vdW-DF3-opt2 predicts that Nb4Si2S8Cl3F3 [R3m] has an energy per unit area required to peel a layer from the bulk of 8.8 meV/Å². r2SCAN meta-GGA gives AgZn2GaSe4 [I-42m] a pressure shift rate of the highest-frequency vibrational mode of 6.1 cm-1/GPa, a mode Grüneisen parameter γ(ω_max) of 1.51, a minimum mode Grüneisen parameter γ_min (ω ≥ 50 cm-1) of -0.2 and a volumetric elastic modulus of 62 GPa. HSE06+SOC gives holes in Ag2SnTe2Se [Cmc21] a Seebeck coefficient S at T = 600 K and doping concentration 1e+18 cm⁻³ of 139 uV/K, a Seebeck coefficient S at T = 600 K and doping concentration 1e+19 cm⁻³ of 396 uV/K, a Seebeck coefficient S at T = 600 K and doping concentration 1e+20 cm⁻³ of 226 uV/K and a Seebeck coefficient S at T = 600 K and doping concentration 1e+21 cm⁻³ of 77 uV/K. r2SCAN+U gives delafossite AgFeO2 [R-3m] a 1D u_rms(Ag) at 0 K of 0.041 Å, a 1D u_rms(Fe) at 0 K of 0.040 Å and a 1D u_rms(O) at 0 K of 0.053 Å. rev-vdW-DF2 predicts that Zr4MoIr3 [I4/mmm] (remark: doubtful: it includes the strain energy of another functional's geometry) has a formation energy per atom of -0.7 eV per atom. r2SCAN meta-GGA predicts that TaVNiIr [Pmmm] has a DOS(EF) of 0.57 per eV per atom. Measurements on CsNdZnTe3 (Cmcm) find a volume of 36.83 Å³/atom (153 K, diffraction). r2SCAN meta-GGA gives CsNdZnTe3 [Cmcm] a volume per atom of 39 Å³ per atom. r2SCAN meta-GGA gives Fe7Ga3 [C2/m] a net magnetization of 1.8 μB per atom.